- CuZnGaSe3 (Cm), at 300 K: DFT (r2SCAN) lattice thermal conductivity within one 100 nm grain (a) 3.5 W/(m K), lattice thermal conductivity within one 100 nm grain (b) 4.3 W/(m K), lattice thermal conductivity within one 100 nm grain (c) 3.2 W/(m K)
- perovskite KZnF₃: MS2 elastic constant C33 139 GPa, elastic constant C44 35.7 GPa, elastic constant C66 35.7 GPa [experiment: C44 38.1 GPa]
- VCdI₄, neutral vanadium vacancy (Vac_V) in a sheet, 36-site supercell: r2SCAN+D3(BJ)-ATM net spin moment of the cell 13 μB, largest spin moment on one atom 2.743 μB
- Li2C2 (Immm), at 300 K: DFT (r2SCAN) median speed (heat carriers) 5.0 km/s
- La₂BeSiN (No. 11): DFT (r2SCAN) plasma frequency 2.26 eV, rms Fermi velocity 2.67 ×10⁵ m/s, resistivity times mean free path 28.2 ×10⁻¹⁶ Ω m², lowest plasma frequency 1.32 eV, highest plasma frequency 3.11 eV, resistivity times mean free path along best axis 15.0 ×10⁻¹⁶ Ω m²
- FrLiAm₂O₄ (No. 63): DFT (r2SCAN) mean Bader basin volume (Fr) 33.3 Å³, mean Bader basin volume (Li) 2.9 Å³, mean Bader basin volume (Am) 18.8 Å³, mean Bader basin volume (O) 14.9 Å³
- La₃Ta₂N₆ (No. 139): DFT (r2SCAN) bulk modulus 172 GPa
- NaCa₂GeO₄F (No. 62), ion: H, by: interstitial, directions: 1: HSE06 (on a learned potential's structures, which DFT didn't relax again where its forces were small, with any size correction from that potential's own relaxations, and in HSE06's lattice) migration barrier for interstitial H along the easiest path, by HSE06 0.48 eV
- Be₄Te₃Se (No. 38), +1% (010) biaxial strain: GFN1-xTB (tight binding) lowest optical phonon at the zone centre (negative if imaginary) 42.83 cm⁻¹
- WN₂ (No. 227): DFT (r2SCAN) powder d 0.00 pm/V, largest d with pump and harmonic polarised alike 0.00 pm/V
- Mg2PtHg (Fm-3m), (100) surface: DFT (r2SCAN) work function 3.6 eV
- Y₂Fe₂Rh₂IrB₄ (No. 69): DFT (r2SCAN) field gradient Vzz (Y) 7.28 ×10²¹ V/m², field gradient's asymmetry (Y) 0.86, field gradient Vzz (Fe) -7.47 ×10²¹ V/m², field gradient Vzz (Rh) -9.75 ×10²¹ V/m², field gradient's asymmetry (Rh) 0.99
- Pt₆CuSn (No. 225): DFT (r2SCAN) interband ε2 (0.5 eV) 49, interband ε2 (0.75 eV) 77, interband ε2 (1 eV) 64, interband ε2 (1.25 eV) 40, interband ε2 (1.5 eV) 32, interband ε2 (2 eV) 33
- InAlN2 (Pmc21), neutral In vacancy, In-rich: DFT (r2SCAN) unrelaxed formation energy 6.60 eV, change of net moment 3 μB
- MgCd₃Te₄ (No. 38): r2SCAN+rVV10 gap slope with pressure 81.5 meV/GPa, calculated gap slope with log volume -3.39 eV, calculated least direct gap slope with log volume -3.39 eV, hydrostatic bulk modulus 41.6 GPa
- Zr₅Si₄ (No. 193): DFT (r2SCAN) colour CIELAB (L*) 77, colour CIELAB (a*) -1, colour CIELAB (b*) 4, colour CIELAB (C*) 5
- RuI₂Cl (No. 38): r2SCAN+rVV10 interband ε2 (3 eV) 5.8, interband ε2 (5 eV) 3.0
- RaZr(AsO₄)₂ (No. 12): DFT (r2SCAN) energy above hull 0.0 meV/atom, cohesive energy 5.35 eV/atom, density 4.95 g/cm³, formation energy with spin-orbit coupling -2.379 eV/atom
- C11H7N5 (Cc): r2SCAN+rVV10 electron mass (at 5° from the normal to the bc plane) 4.7 m_e, electron mass (at 5° from c) 11 m_e, electron mass (along b) 19 m_e
- Hf₆CoGe₂ (No. 189): DFT (r2SCAN) interband ε2 (0.5 eV) 63, interband ε2 (0.75 eV) 42, interband ε2 (1 eV) 26, interband ε2 (1.25 eV) 22, interband ε2 (1.5 eV) 23, interband ε2 (2 eV) 20
- Zn₂TiO₄ (No. 74): r2SCAN + spin-orbit coupling undoped Seebeck coefficient (a, 900 K) -77 μV/K, undoped Seebeck coefficient (b, 900 K) -686 μV/K, undoped Seebeck coefficient (c, 900 K) 408 μV/K
- Ba₂Ge₂Se₅ (No. 62), at 600 kelvin: r2SCAN+rVV10 frequency below which heat is carried in 100 nm grains (50%) 27 cm-1, frequency below which heat is carried in 100 nm grains (90%) 69 cm-1
- Pd₂Si (No. 166): DFT (PBEsol) lowest optical phonon at the zone centre (negative if imaginary) 119.0 cm⁻¹, resistivity from phonons at 300 K (in the basal plane) 6.399 μΩ cm, resistivity from phonons at 300 K (along c) 8.157 μΩ cm, electron-phonon coupling constant λ 0.202, electrons' mean free path at 300 K 19.22 nm [experiment: Pd2Si (Fe2P type, P-62m): resistivity 18.9 μΩ cm (single crystal, in the basal plane, 298 K); Pd2Si (P-62m): resistivity 13.73 μΩ cm (single crystal, along c, 293 K)]
- PrInO₃ (No. 62): hybrid DFT (HSE06) (remark: 4f levels left out) calculated least direct gap 4.21 eV